Simulation summary

LiThAlSi2 [I-4m2, no. 119] by r2SCAN meta-GGA → mean atomic volume 18.5 Å3/atom
Ba2TeSe5 [Cm, no. 8] by r2SCAN+SOC (remark: The undoped crystal's own electrons and holes change the coefficient by 10 μV/K or more up to 10¹⁸ per cm³ at 600 K and up to 10¹⁹ at 900 K, and the second set's often at heavier doping and lower temperature too. Those values, of which some even have their sign reversed, hang on the gap, and on giving electrons and holes the same relaxation time. r2SCAN usually makes a gap too narrow. HSE06 gives these bands a gap of 0.99 eV) → Seebeck coefficient α (undoped, direction of maximum σ, T = 600 K) -54 μV/K, Seebeck coefficient α (undoped, direction of maximum σ, T = 900 K) -100 μV/K, S (undoped, second-best conducting axis, 600 K) -68 μV/K, S (undoped, second-best conducting axis, 900 K) -136 μV/K
Nb2Ni5Pd [P21/m] by r2SCAN meta-GGA → mass per unit volume 9.60 g/cm³, E_hull (compound itself excluded from the hull) 39 meV atom⁻¹, E_coh per atom 5.30 eV per atom, Fermi-level density of states 0.62 per eV per atom
CsCdAuS2 [Cmme, no. 67] by B3LYP → calculated smallest direct band-gap energy E_g,dir 3.69 eV
Sr2AuTe [Cmcm, no. 63] by r2SCAN+rVV10 → reflectance at 450 nm 34 %, reflectance at 550 nm 24 %, reflectance at 633 nm 19 %, reflectance at 650 nm 18 %
Sm3Si6N11 [P4bm, no. 100] by r2SCAN meta-GGA → conduction-band density-of-states effective mass 4.1 m_e, effective conduction band density of states (300 K) 2.1e+20 cm⁻³, CB1–CB2 separation 0.00 eV, m_h 1.6 m_e, hole density-of-states effective mass 1.7 m_e, effective density of states for holes at room temperature 5.5e+19 cm⁻³
Ca2Au3Ga4Al [P-4m2] by r2SCAN meta-GGA → main component V_zz of the EFG tensor at Ca 1.63 ×10²¹ V/m², (V_xx − V_yy)/V_zz at the Ca site 0.05, magnitude of C_Q(Ca) 1.61 MHz, highest Ca NQR frequency 0.345 MHz, main component V_zz of the EFG tensor at Al -1.42 ×10²¹ V/m², (V_xx − V_yy)/V_zz at the Al site 0.00
CsPdO6I [P312, no. 149] by MACE-MPA-0+D3(BJ) (machine-learned potential) → c44 6.16 GPa, Hill-averaged Poisson ratio 0.319, longitudinal wave velocity of the polycrystalline aggregate 3.466 km s⁻¹, v_t (polycrystal) 1.786 km s⁻¹, Debye temperature from elastic constants 228.1 K
Mn2Te3O8 [C2/c, no. 15] by HSE06 hybrid DFT → optical permittivity ε_opt 3.75, index of refraction (n) 1.94, optical birefringence 0.210, reflectance in the transparent region below the gap 0.102, electronic polarizability volume 23.6 Å³ per formula unit
BeSO4 [I-4], at 300 K by r2SCAN meta-GGA → 50% thermal conductivity accumulation frequency at 100 nm grain size 127 cm⁻¹, 90% thermal conductivity accumulation frequency at 100 nm grain size 255 cm⁻¹
Ca3C3Cl2 [Cmcm, no. 63] by r2SCAN shifted to the HSE06 gap → calculated optical absorption onset relative to E_g 0.30 eV, α_direct at λ = 589 nm 0.0050 per μm, maximum theoretical PV efficiency for a 0.5-micrometer-thick absorber (direct absorption only) 14.1 %
Fe2MnGa [I4/mmm, no. 139] by r2SCAN meta-GGA → DOS at the Fermi level 0.95 per eV per atom
InAlN2 [R-3m, no. 166], pressurized to 5 GPa by r2SCAN meta-GGA → unit-cell parameter a 3.054 Å, lattice constant c 15.18 Å, mass per unit volume 6.899 g/cm³, ⟨d_NN⟩ 2.125 Å, shortest N–X distance (X in the first shell) 2.076 Å, largest N–ligand distance in the first coordination shell 2.274 Å
ferroelectric orthorhombic hafnium dioxide, defect pair of a F dopant on an O site and an Al dopant on a Hf site by r2SCAN meta-GGA (remark: the host may rearrange around Al_Hf–F_O(+2)) → (+/2+) charge transition level above the VBM -0.23 eV
CuAlGe2S6 [C2/c, no. 15] by r2SCAN meta-GGA → ∂E_g/∂p 63.6 meV/GPa, calculated band-gap deformation potential dE_g/d ln V -1.61 eV, B 25.3 GPa
CaIn2S4 [Cccm], at 300 K by r2SCAN meta-GGA → 50% thermal conductivity accumulation frequency at 100 nm grain size 57 cm⁻¹, 90% thermal conductivity accumulation frequency at 100 nm grain size 159 cm⁻¹
germanium monohydride/tin monosulfide heterobilayer by r2SCAN+rVV10 → interface binding energy 10.68 meV/Å^2, d_int 2.59 Å, potential step due to the interface dipole -0.046 eV
MnFe2 [Cmcm, no. 63] by r2SCAN meta-GGA → mean atomic volume 13.1 Å3/atom
spinel magnesium scandium selenide [Fd-3m, no. 227] by GW (G0W0 from r2SCAN) → calculated VBM–CBM gap 2.78 eV [experimental value: optical gap = 2.3 eV (a weak edge, below a stronger one near 2.8 eV, at 295 K, from a Tauc plot of absorption, on a powder)]
Nb4AuC2As [P-6m2, no. 187] by r2SCAN meta-GGA → imaginary dielectric function ε_2 (interband only) at 3 eV 17, imaginary dielectric function ε_2 (interband only) at 5 eV 9.2
AlSiCN [P3m1, no. 156] by r2SCAN meta-GGA → position of the strongest Raman peak 703 cm⁻¹, area fraction of the most intense Raman line in per cent 23, Raman efficiency (strongest line) 25 ×10⁻⁹ per cm per sr, total Raman scattering efficiency S 110 ×10⁻⁹ per cm per sr, average electronic dielectric constant 5.36
Ti8PdCu3 [P4/mmm] by r2SCAN meta-GGA → G-modulus 60.1 GPa, Young's modulus 158 GPa, Poisson's coefficient ν 0.31, mass per unit volume 6.11 g/cm³, B 139 GPa, Ranganathan–Ostoja-Starzewski anisotropy index 1.1
4H-silicon carbide [P63mc, no. 186], defect pair of a C vacancy and a N dopant on a C site by HSE06 hybrid DFT → association energy (positive = bound) for (N_C-V_C)[3+] from N_C[+] + V_C[2+] -0.87 eV, association energy (positive = bound) for (N_C-V_C)[2+] from N_C[+] + V_C[+] -0.34 eV, association energy (positive = bound) for (N_C-V_C)[+] from N_C[+] + V_C[0] 0.15 eV, association energy (positive = bound) for (N_C-V_C)[0] from N_C[+] + V_C[-] 1.13 eV, association energy (positive = bound) for (N_C-V_C)[-] from N_C[+] + V_C[2-] 1.76 eV
Ag2Te [P212121], holes by r2SCAN+SOC (remark: The undoped crystal's own electrons and holes change the coefficient by 10 μV/K or more up to 10²⁰ per cm³ at 300 K, up to 10²⁰ at 600 K and up to 10²⁰ at 900 K, and the second set's often at heavier doping and lower temperature too. Those values, of which some even have their sign reversed, hang on the overlap, and on giving electrons and holes the same relaxation time. r2SCAN can close a real gap. HSE06 gives these bands no gap) → maximum PF/τ at room temperature 4.0 ×10¹⁰ W/(m K² s), maximum PF/τ at 600 K 15 ×10¹⁰ W/(m K² s), maximum PF/τ at 900 K 28 ×10¹⁰ W/(m K² s)